Calculated properties

Within r2SCAN, MgIn2Se4 in Fd-3m is found to have a volumetric mass density of 5.19 g/cc, an energy above the lowest-energy combination of other phases of 23 meV atom⁻¹ and an energy of cohesion of 3.29 eV per atom.

VTcCl4F2 in C2/m was studied in r2SCAN+U, where its volumetric mass density equals 3.24 g/cc and its energy above the lowest-energy combination of other phases equals 51 meV atom⁻¹.

Within r2SCAN, an Al₃Co₂(0001) slab in P3̄m1 is found to have a surface energy σ of 1.9 J m⁻².

Within PBEsol, aluminum vanadate in P4̄2₁m (at 4 gigapascals) is found to have a volumetric strain of -2.318 %.

As measured, InP (F-43m) has a highest zone-centre phonon of 306.9 cm⁻¹ (zinc blende (B3), confocal micro-Raman). Within PET-OMAD-S (machine-learned potential), ZB indium phosphide (remark: without LO-TO splitting) is found to have a highest Γ-point phonon frequency of 295 cm-1.

Within r2SCAN, Pt₃La₂Ge₅ in Cmc2₁ is found to have a magnetization M of 0.0 Bohr magnetons per atom.

Within r2SCAN+rVV10, a TiAl3-type Pd₃Ta(112) slab is found to have a surface energy σ of 2.4 J m⁻².

Within r2SCAN+rVV10, NbSnCl₇ in Cm is found to have a volumetric mass density of 3.07 g/cc, an energy above the lowest-energy combination of other phases of 35 meV atom⁻¹ and an energy of cohesion of 3.58 eV per atom.

In experiments on SnS (Pnma), the volume is 24.31 Å³/atom (diffraction). Within PBE, tin monosulfide in Pm3̄m is found to have an atomic volume of 22 Å^3/atom.

Mo3Al in Immm was studied in PET-OMat-S (machine-learned potential), where its atomic volume equals 16 Å^3/atom.

Within r2SCAN, Zn₂CuNi in I4/mmm is found to have an atomic volume of 12 Å^3/atom.

Within LDA, ordered Cd₀.₅Zn₀.₅SnO₂ in Imm2 (remark: doubtful: it includes the strain energy of another functional's geometry) is found to have a formation energy of -1.3 eV per atom.

When Tl (P63/mmc) is measured, the bulk modulus is 35.9 GPa (hcp). alpha-thallium was studied in PBEsol, where its bulk modulus equals 36 GPa.

Within r2SCAN+D3(BJ), a two-dimensional (2D) nanosheet of HfSSe in P2/m (N = 2 layers) is found to have a me* of 0.37 m₀.

ordered BSe₀.₅S₀.₅ in R3̄m was studied in HSE06, where its calculated smallest direct band-gap energy Eg,dir equals 3.83 eV.

Within r2SCAN+rVV10, Cr₃Rb₂Te₂S₂ in Fmm2 is found to have a calculated smallest direct band-gap energy Eg,dir of 0.86 eV.

Within PBEsol, ordered Cs₀.₇₅Na₀.₂₅I in Pm3̄m is found to have a me* of 0.39 m₀.

KCo2As2 in I4/mmm was studied in r2SCAN, where its atomic volume equals 19 Å^3/atom.

Within perturbation theory for the dielectric response (r2SCAN), NbNiBiO₅ in Pm is found to have a clamped-ion dielectric constant ε∞ for polaron modeling of 7.12.

In experiments on SrCoO2.5 (Ima2), the ordered moment is 3.12 μB (for Co, give or take 0.13, the larger of two, on the octahedral site, at 10 K, by neutron diffraction, on a powder). Co₂Sr₂O₅ in Pmmm was studied in r2SCAN+U, where its largest atom-resolved magnetic moment equals 2.75 μB, its saturation magnetization equals 0.00 T and its lowest energy among non-FM spin configurations, referenced to FM equals -275 meV per magnetic atom.

Within r2SCAN+rVV10, CaCu4P2 in P42/mnm is found to have a volumetric mass density of 6.03 g/cc, an energy above the lowest-energy combination of other phases of -25 meV atom⁻¹, an energy of cohesion of 4.21 eV per atom and a density of states at the Fermi energy of 0.17 per eV per atom.

Within r2SCAN, Pt₅YbRb in P4/mmm is found to have a volumetric mass density of 13.42 g/cc, an energy of cohesion of 4.83 eV per atom and a density of states at the Fermi energy of 1.12 per eV per atom.

In experiments on Rh0.5Pd0.5 (fcc solid solution, Fm-3m), the bulk modulus is 223 GPa (300 K, synchrotron XRD in diamond anvil cell). RhPd in P4/mmm was studied in PET-OMAD-S (machine-learned potential), where its bulk modulus equals 246 GPa.

As measured, Zn2CaSb2 (P-3m1) has a volume of 25.50 Å³/atom (diffraction). Zn₂CaSb₂ in P3̄m1 was studied in r2SCAN, where its atomic volume equals 26 Å^3/atom.

Experiment gives BN (F-43m) at ambient pressure a volume of 5.91 Å³/atom (diffraction). zinc-blende boron nitride (at 8 gigapascals) was studied in PBEsol, where its atomic volume equals 6 Å^3/atom.

When unstrained Li (Im-3m) is measured, the resistivity is 8.55 μΩ cm (DC). When unstrained Li (bcc, Im-3m) is measured, the resistivity is 8.55 μΩ cm (273 K). When unstrained Li (phase not stated) is measured, the electron–phonon coupling constant is 0.25 (point-contact (transport-like) lambda, free-electron model, point-contact spectroscopy). lithium in Im3̄m (-3% isotropic strain within the (001) plane) was studied in PBEsol, where its ab-plane electron-phonon resistivity at 300 K equals 11.38 μΩ-cm, its phonon-limited resistivity along the c axis at 300 K equals 10.52 μΩ-cm, its λep equals 0.465 and its electron mean free path at 300 K equals 10.97 nm.

In the lab, Gd2O3 (C2/m) shows an optical gap of 5.1 eV (roughly, at an unstated temperature, by electron energy-loss spectroscopy, on a thinned polycrystal). Within r2SCAN, Gd2O3 in Pnma is found to have a calculated smallest direct band-gap energy Eg,dir of 3.04 eV.

Within G0W0 with spin-orbit coupling, Pb₂BaS₃ in Pmmn is found to have a calculated band gap Eg of 1.8 eV.

Measurements on ZnSiO3 (C2/c) find a volume of 11.05 Å³/atom (diffraction). Measurements on ZnSiO3 (phase not stated) find a formation enthalpy of -1260 kJ/mol (298 K). zinc metasilicate in Cmme (compare: mixture) was studied in LDA, where its V0 (LDA) equals 13.59 Å^3/atom and its E_f (LDA) equals -2.516 eV per atom.

calcium metasilicate in R3̄c was studied in HSE06@PBE, where its calculated band gap Eg equals 5.5 eV.

Na2ZrSe3 in C2/m was studied in PBE, where its volumetric mass density equals 4.22 g/cc, its energy above the lowest-energy combination of other phases equals -96 meV atom⁻¹ and its energy of cohesion equals 4.02 eV per atom.

Cu3TeS3Br in R3m was studied in HSE06, where its calculated smallest direct band-gap energy Eg,dir equals 1.96 eV.